First-principles data

CrB4 (Pnnm), dilute Si solute; DFT-r2SCAN (remark: it replaces B); solution energy referenced to the solute chemical potential at saturation 1.59 eV; volume change 7.6 Å³ per solute atom
InBN₂ (P4̄m2, #115), at 1.5 GPa; DFT-HSE06; calculated band gap 2.0 eV
Sr₃Cr₂O₈ (011̄5) surface (R3̄m, #166), O termination above 2 O; DFT-r2SCAN; surface energy per unit area 0.7 J m⁻²
Mg₃Ge₉B₃₆C (R3m, #160); DFT-r2SCAN; high-frequency relative permittivity 9.13; lowest optical phonon frequency at Γ 80 cm-1; highest optical phonon frequency for q → 0 including the nonanalytic term 1062 cm-1; mean infrared-active phonon frequency 107 cm-1
Sc₂GeAt₂ (R3̄m, #166); r²SCAN+rVV10; m_e* 0.49 m0
Nb₈Ag (I4/mmm, #139), +1% biaxial strain in the (001) plane; PET-OMat-S (machine-learned potential); lowest zone-center optical phonon frequency (negative if imaginary) 94.70 cm-1
MgRuZn₄ (Immm, #71); DFT-r2SCAN (remark: metallic, and in good metals electrons carry most of the heat); Pugh's ductility index (B/G) 1.70; longitudinal speed of sound 5.31 km s⁻¹; transverse speed of sound 3.05 km s⁻¹; Debye sound velocity v_D 3.39 km s⁻¹; Debye characteristic temperature 417 K; lower limit of lattice thermal conductivity 1.1 W/mK
La₂PdCu (Amm2, #38); DFT-r2SCAN; stiffness coefficient c11 80.3 GPa; stiffness coefficient c12 45.8 GPa; stiffness coefficient c13 55.3 GPa; stiffness coefficient c22 75.8 GPa; stiffness coefficient c23 49.6 GPa; stiffness coefficient c33 67.1 GPa
Sr₂P₄O₁₂·6H₂O (P1̄, #2), p-type conduction; HSE06 + SOC (remark: The holes are so heavy that they may hop rather than move in bands, which the calculation assumes); S (600 K, doping 1e+18 cm⁻³) 782 μV/K; S (600 K, doping 1e+19 cm⁻³) 583 μV/K; S (600 K, doping 1e+20 cm⁻³) 385 μV/K; S (600 K, doping 1e+21 cm⁻³) 190 μV/K
LaCoGa (P2₁/c, #14); DFT-r2SCAN; K_0 71 GPa
BeB₁₂H₁₀ (C2/c, #15); DFT-r2SCAN; enthalpy of formation -0.2 eV/atom
strontium nitride (R3̄c, #167); PET-MAD-S 1.6 (machine-learned potential); polycrystalline shear modulus in the Voigt-Reuss-Hill approximation 25.26 GPa; Young's modulus (Voigt–Reuss–Hill average) 65.71 GPa; C11 93.84 GPa; C12 48.14 GPa; C13 31.16 GPa; C33 88.38 GPa
Ti₄Pd₅Zn (P4/mmm, #123); DFT-r2SCAN; ħω_p (intraband, unscreened) 4.19 eV; lowest bare plasma energy over all polarisations 3.92 eV; lowest plasmon energy 11.31 eV; −Re(ε)/Im(ε) at a wavelength of 633 nm 0.32; α_s (opaque sample) 38 %; VLT (10 nm film) 29 %
Y₃Si₅/silicon(111) metal-semiconductor junction, with S segregation; DFT-r2SCAN; interface energy -0.07 J m⁻²
Ni2Rh3Pt (C2/m); DFT-r2SCAN; Ni 3d electron count per atom (filled states) 8.7; occupied Ni 3d band center relative to the Fermi level -2.16 eV; Rh 4d electron count per atom (filled states) 8.2; occupied Rh 4d band center relative to the Fermi level -2.99 eV; Pt 5d electron count per atom (filled states) 8.9; occupied Pt 5d band center relative to the Fermi level -3.85 eV
FeMoO₃ (P1̄, #2); r²SCAN+U; stabilisation energy of the lowest-energy order found (collinear or non-collinear) with respect to the candidate's own magnetic order 0.0 meV per magnetic atom; noncollinear stabilization energy with the crystal structure held fixed 0.0 meV per magnetic atom; energy gain of noncollinear order over the lowest collinear state 0.0 meV per magnetic atom; energy gain of noncoplanar order over the lowest coplanar or collinear state 0.0 meV per magnetic atom; energy gain of the most stable spin configuration, collinear or otherwise, over ferromagnetic alignment 72 meV per magnetic atom; magnetisation with non-collinear order allowed 0.00 T
indium(I) chloride (Cmcm, #63); r²SCAN+rVV10 and r²SCAN; ν of the strongest IR band 105 cm-1; intensity of the strongest infrared line 231 km/mol; total integrated IR intensity 581 km/mol; largest ω_LO among the polar modes 205 cm-1
Sr6UO8 (Fm-3m), at 300 K; r²SCAN+U; lattice thermal conductivity (k_L) 3.8 W/mK; lattice thermal conductivity κ_pure of isotopically pure material 3.8 W/mK; κ_L at 100 nm grain size 2.4 W/mK; lattice thermal diffusivity α_L 1.9 mm²/s; C_V 2.02 MJ/(m³ K); heat-capacity-weighted anharmonic linewidth-to-frequency ratio in percent 3.7
Hf3ZrO8 (P1), Hf vacancy, site 1a at 0 0.5 0.44, in the growth that favours it most; r²SCAN with HSE06 band edges; E_f(q = +1, E_F = E_VBM) 5.67 eV; E_f(q = 0, E_F = E_VBM) 6.96 eV; E_f(q = -1, E_F = E_VBM) 8.33 eV; E_f(q = -2, E_F = E_VBM) 9.98 eV; E_f(q = -4, E_F = E_VBM) 13.49 eV
FeSi2 (P4/mmm), -1.6% biaxial strain in the (001) plane; DFT (LDA); cell volume per atom 12 A^3/atom [experiment: unstrained FeSi2 (P4/mmm): volume = 12.47 Å³/atom (diffraction)]
ordered Hf₀.₅Zr₀.₅O₂ (Pc, #7), La–La defect pair (LaHf–LaHf), an ordered alloy; DFT-HSE06 (remark: the host may rearrange around La_Hf–La_Hf(+2); the host may rearrange around La_Hf–La_Hf(0); La_Hf–La_Hf can rearrange into a lower defect); (0/+2) level relative to the valence band maximum 0.54 eV; (0/+2) level's depth below the conduction band minimum 5.05 eV
yttrium tantalate (010) (M′-fergusonite structure) with an indium(101) overlayer; r²SCAN+rVV10 (remark: this method failed a lab check: a work of adhesion's change between two substrates); reversible work per unit area to separate the interface into two free surfaces 0.36 J m⁻²; work of adhesion W_ad (at most 2γ_metal) 0.36 J m⁻²; θ_c 108 degrees
ordered TiIn₀.₈Al₀.₂ (P4/mmm, #123); DFT-r2SCAN; N_3d(E_F) of Ti in states/(eV·Ti atom) 0.96; N_5s(E_F) of In in states/(eV·In atom) 0.010; N_5p(E_F) of In in states/(eV·In atom) 0.14; N_3p(E_F) of Al in states/(eV·Al atom) 0.13
Co₅Al₄Si (P4/mmm, #123); r²SCAN + SOC; spin magnetization 0.18 T
RbNaZnO₂ (C2/c, #15); MACE-MPA-0 (machine-learned potential); K_0 49 GPa
YFe2BC (Cmcm); r²SCAN + SOC; Fe orbital magnetic moment (spin quantization axis along b) 0.053 Bohr magnetons; m_orb(B) for M ∥ a -0.001 Bohr magnetons
Ag3Au4Sn2 (P-1); DFT-r2SCAN; intensity reflection coefficient at 450 nm 65 %; intensity reflection coefficient at 550 nm 70 %; intensity reflection coefficient at 633 nm 73 %; intensity reflection coefficient at 650 nm 73 %
Ba₂Ag₆Ga₃ (P6̄2m, #189); DFT-r2SCAN; Ba 5p electron count per atom (filled states) 6.0; occupied Ba 5p band center relative to the Fermi level -13.67 eV; Ag 4d electron count per atom (filled states) 9.8; occupied Ag 4d band center relative to the Fermi level -4.91 eV; Ga 4s electron count per atom (filled states) 1.6; occupied Ga 4s band center relative to the Fermi level -6.16 eV
Ca₄Pt₂FeNiN₂ (I4/mmm, #139), +1.6% biaxial strain in the (001) plane, other dimensions held; DFT-PBEsol; lowest zone-center optical phonon frequency (negative if imaginary) 26.99 cm-1
MoRu₃ (P6̄m2, #187), neutral vacant Ru site (VRu), site 1b at 0 0 0.5, Ru-rich; DFT-r2SCAN; formation energy without structural relaxation 2.81 eV; net moment change 0.0 Bohr magnetons
Cd₃Zn₂Se₂Te₃ (Imm2, #44), +2% biaxial strain in the (010) plane, other dimensions held; Stillinger-Weber (force field); energy relative to the unstrained structure 8.341 meV per atom; average in-plane normal stress (+ tensile, − compressive) 2.243 GPa
SrV(PO₄)₂ (P1̄, #2); r²SCAN+U; Weiss temperature -0.89 K